Computed values

We ran G0W0@r²SCAN on NaLaSe2 in R-3m and found that its smallest direct quasiparticle gap from G0W0 on top of r2SCAN is 4.06 eV and its E$_g$,dir − E$_g$ (G0W0 on r2SCAN) is 0.62 eV.
When ordered Hf$_{0.5}$Ti$_{0.5}$Ge in P4/mmm is calculated with DFT (r2SCAN), the C13 is 42.98 GPa, the C33 is 266.4 GPa, the C44 is 23.96 GPa, the direction-averaged Drude plasma frequency is 2.611 eV, the basal-plane Drude plasma energy ħω_p is 2.598 eV and the c-axis unscreened plasma energy is 2.637 eV.
We ran DFT (r2SCAN) on lutetium(III) telluride in R-3 and found that its calculated min. direct gap is 1.53 eV.
We ran hybrid DFT (HSE06) on Ba$_2$HfZrO$_6$ in Fm-3m and found that its calculated energy gap is 4.93 eV.
We ran DFT (r2SCAN) on Li$_2$MnReO$_6$ in R-3 and found that its ΔE$_f$ is -2.02 eV/atom.
We ran r²SCAN+rVV10 on RbRh$_2$H$_7$ in Cmmm and found that its width of the transparency window above the lowest plasmon is 0.07 eV, its bandwidth of hyperbolic dispersion is 1.21 eV, its metric chroma (C*) is 34, its CIE L* is 74, its redness (a*) is -11 and its b* (yellowness/blueness) is 32.
We ran DFT (PBE) on a ZrNb(001) slab in P2$_1$/m (17.0 Å thick) and found that its WF is 3.44 eV.
When SrMg2N2 in P-3m1 (-1.6% uniaxial strain along [11-20]) is calculated with DFT (PBEsol), the lowest zone-center optical phonon frequency (negative if imaginary) is 132.2 1/cm, the direction-averaged lattice contribution to the thermal conductivity at 300 K is 9.938 W m-1 K-1, the lattice thermal conductivity perpendicular to the c axis at 300 K is 11.38 W m-1 K-1, the c-axis lattice thermal conductivity at 300 K is 7.058 W m-1 K-1 and the direction-averaged lattice contribution to the thermal conductivity at 300 K with every element isotopically pure is 10.09 W m-1 K-1.
When RbO3I in R3m is calculated with DFT (r2SCAN) (remark: doubtful), the nearest-neighbor distance averaged over all atoms is 2.071 Å and the mean distance d$_{avg}$ of the 3 nearest atoms from the I site is 1.816 Å.
When ReIrAs$_4$ in P2$_1$2$_1$2 is calculated with DFT (r2SCAN), the net magnetization is 0.00 μB/atom.
We ran r²SCAN+U on perovskite potassium nickel trifluoride in Pm-3m and found that its bulk modulus B$_0$ is 86 GPa. As measured, it has a bulk modulus of 85 GPa (from the measured elastic constants of Rousseau et al. 1974).
When hexagonal lanthanum oxysulfide in P-3m1 (NSP calculation) is calculated with DFT (r2SCAN), the crystal density is 5.72 g/cm^3 and the cohesive energy per atom is 6.76 eV/atom. Measurements on La2O2S (hexagonal, P-3m1) find a density of 5.75 g/cm³.
We ran DFT (r2SCAN) on In$_2$(BH$_4$)Br in R3m and found that its ΔE$_f$ is -0.17 eV/atom.
When ZnNi$_2$F$_6$ in P-31m is calculated with r²SCAN+rVV10, the shear modulus μ is 44 GPa and the Young's modulus is 118 GPa.
We ran DFT (r2SCAN) on Ag$_3$Sb in Pmma and found that its ΔE$_f$ is 0.08 eV/atom. When Ag3Sb (phase not stated) is measured, the formation enthalpy is -23 kJ/mol (298 K).
When SrHgCdF6 in P-62c is calculated with hybrid DFT (HSE06), the calculated min. direct gap is 4.42 eV.
When CsKSc$_2$O$_4$ in Pm is calculated with r²SCAN, of the electrons alone, at long wavelengths, the index of refraction (n) is 1.975 and the birefringence Δn is 0.095.
When LaMnCoGe2 in P4/nmm is calculated with DFT (r2SCAN), the crystal density is 7.15 g/cm^3, the formation energy ΔE$_{cp}$ relative to the most competing phases is -11 meV/atom, the cohesive energy per atom is 4.53 eV/atom and the Fermi-level density of states is 0.49 per eV per atom.
We ran DFT (r2SCAN) on BaLuTe$_2$ in R-3m and found that its electrical resistivity due to phonon scattering at 300 K in the direction of highest conductivity, calculated with r²SCAN is 24.86 μΩ·cm, its resistivity anisotropy ρ$_{max}$/ρ$_{min}$ (r2SCAN) is 1.24, its ρ$_{ph}$(77 K) from Ziman's formula with r2SCAN is 5.65 μΩ·cm, its r2SCAN relative temperature coefficient of the electron-phonon resistivity, d(ln ρ)/dT, at 300 K is 0.343 % per K, its Drude relaxation time at 300 K (r2SCAN) is 12.1 fs and its unscreened plasma frequency ω$_p$ from the r²SCAN functional is 3.91 eV.
We ran DFT (PBE) on hexagonal WC in P-6m2 (+3% biaxial strain in the (0001) plane, other dimensions held) (remark: without LO-TO splitting) and found that its top zone-centre optical mode is 552 1/cm.
When tantalum dioxyfluoride in Pnma is calculated with r²SCAN+rVV10, the net magnetization is 0.00 μB/atom.
We ran DFT (r2SCAN) on RbRh3Pb2 in P6/mmm and found that its crystal density is 10.07 g/cm^3, its formation energy ΔE$_{cp}$ relative to the most competing phases is 212 meV/atom, its cohesive energy per atom is 3.75 eV/atom and its Fermi-level density of states is 0.63 per eV per atom.
We ran DFT (PBE) on scandium thiophosphate in I-4 and found that its static dielectric constant κ is 9.3.
When TlHF$_2$ in I4/mcm is calculated with DD-r²SCANH with spin-orbit coupling, the calculated energy gap is 6.01 eV.